Task: estimate the r2SCAN result for CaRuBO5 (C2/c).
Answer: V/N 10.4 Å³/atom

Task: estimate the HSE06 result for Ta2Al3 (P4/m).
Answer: V/N 16.2 Å³/atom

Q: What does r2SCAN give for Ag4SF4 (C2/m)?
A: The V/N is 16.0 Å³/atom.

Q: What does r2SCAN give for Sc2HfInC (P4/mmm)?
A: The V/N is 18.5 Å³/atom.

Q: What does HSE06 give for CaYCuZn (F-43m)?
A: The V/N is 22.9 Å³/atom.

Q: What does r2SCAN give for TiW4Cr (C2/m)?
A: The V/N is 15.2 Å³/atom.

Q: What does r²SCAN+SOC give for Ge3SnS2Se2 (Cmmm)?
A: The V/N is 22.2 Å³/atom.

Task: estimate the r2SCAN result for Sr2CuPuS5 (Cmc21).
Answer: V/N 23.5 Å³/atom

Q: What does r²SCAN+rVV10 give for Zn2AuSbO6 (C2/m)?
A: The V/N is 13.3 Å³/atom.

Task: estimate the r2SCAN result for Zr4Pd4In2BiSb (I-4).
Answer: V/N 21.8 Å³/atom

Q: What does r²SCAN+rVV10 give for Cu2AgP2 (Cmcm)?
A: The V/N is 16.7 Å³/atom.

Q: What does r2SCAN give for NiCu3Zn2 (C2/m)?
A: The V/N is 11.8 Å³/atom.

Q: What does r2SCAN give for Ti3Mo (Immm)?
A: The V/N is 16.6 Å³/atom.

Q: What does PBEsol give for SrCaIn2Al2Te5Se3 (P1)?
A: The V/N is 30.7 Å³/atom.

Q: What does r2SCAN give for Pd5Au2O8 (C222)?
A: The V/N is 13.2 Å³/atom.

As measured, KInTe2 (I4/mcm) has a volume of 33.53 Å³/atom (diffraction).
Task: estimate the r²SCAN+rVV10 result for KInTe2 (R3m).
Answer: V/N 38.8 Å³/atom

Task: estimate the SevenNet-l3i5 (machine-learned potential) result for PtAu3 (C2/m) (biaxially strained by -2.4% in the (001) plane).
Answer: V/N 17.2 Å³/atom

Task: estimate the MACE-MPA-0 (machine-learned potential) result for Hf3Nb3Si2 (R-3) (2 + 2 superlattice).
Answer: V/N 17.6 Å³/atom

Task: estimate the PBEsol result for Ru2PtAl3 (Cmmm) (at 4.5 GPa).
Answer: V/N 13.1 Å³/atom

Experiment gives Sr5Zr3F22 (P21212) a volume of 13.49 Å³/atom (diffraction).
Task: estimate the r2SCAN result for Sr5Zr3F22 (P21212).
Answer: V/N 13.5 Å³/atom

Task: estimate the r²SCAN+rVV10 result for Ag2S2O5 (P1).
Answer: V/N 14.0 Å³/atom

Task: estimate the r2SCAN result for BaFeSn (P4/nmm).
Answer: V/N 29.6 Å³/atom

Task: estimate the PET-OMAD-S (machine-learned potential) result for AuInPd2 (Pmm2).
Answer: V/N 16.4 Å³/atom

When Bi2S3 (Pnma) is measured, the volume is 25.11 Å³/atom (diffraction).
Q: What does r²SCAN+rVV10 give for Bi2S3 (C2/m)?
A: The V/N is 27.0 Å³/atom.